First-principles data

We ran PBEsol+DMFT on NaRhAs [P2_13, No. 198] and found that its electronic specific heat coefficient is 5.436 mJ/(mol K²). When the (100) surface of RhCo [I41/amd] (7.2 Å film) is calculated with PBEsol+DMFT, the electronic specific heat coefficient is 40.82 mJ/(mol K²). When TiWCrCo5 [Amm2, No. 38] is calculated with PBEsol+DMFT, the electronic specific heat coefficient is 40.424 mJ/(mol K²). When a (101) thin film of ZrTiAg (ca. 10 Å thick, outermost silver exchanged for lithium) is calculated with PBEsol+DMFT, the electronic specific heat coefficient is 13.164 mJ/(mol K²). In experiments on PdCoO2 (R-3m), the Sommerfeld coefficient is 1.28 mJ/(mol K²). When delafossite PdCoO2 [R-3m] is calculated with PBEsol+DMFT, the electronic specific heat coefficient is 1.272 mJ/(mol K²). We ran PBEsol+DMFT on W4Ni [I4/m, No. 87] and found that its electronic specific heat coefficient is 10.440 mJ/(mol K²). We ran PBEsol+DMFT on ZnRh2Pt [I4/mmm, No. 139] and found that its electronic specific heat coefficient is 9.604 mJ/(mol K²). When TiAu2 [I4/mmm, No. 139] is calculated with PBEsol+DMFT, the electronic specific heat coefficient is 7.119 mJ/(mol K²). When a (10-11)-oriented surface of Ti2N (dititanium nitride) [P-31m, No. 162] (thickness t = 9.7 Å) is calculated with PBEsol+DMFT, the electronic specific heat coefficient is 9.063 mJ/(mol K²). When Rh3Pt [Pm-3m, No. 221] is calculated with PBEsol+DMFT, the electronic specific heat coefficient is 16.480 mJ/(mol K²). We ran PBEsol+DMFT on Hf2CoN2 [Fmmm, No. 69] and found that its electronic specific heat coefficient is 8.350 mJ/(mol K²). We ran PBEsol+DMFT on MnAl4 [Im-3m, No. 229] (at the lattice parameters of MnGa4) and found that its electronic specific heat coefficient is 12.805 mJ/(mol K²). We ran PBEsol+DMFT on Ni2AlP [P2_1/c, No. 14] and found that its electronic specific heat coefficient is 3.184 mJ/(mol K²). We ran PBEsol+DMFT on ZrNi4Sb [F-43m, No. 216] ((001)-plane biaxial strain: +2.4%, cell clamped out of plane) and found that its electronic specific heat coefficient is 46.452 mJ/(mol K²). We ran PBEsol+DMFT on Ti6AlGaC2 [Fm-3m, No. 225] and found that its electronic specific heat coefficient is 15.11 mJ/(mol K²). When the V2ZnN (10-10) surface [P6_3/mmc, No. 194] (thickness t = 7.4 Å) is calculated with PBEsol+DMFT, the electronic specific heat coefficient is 13.268 mJ/(mol K²).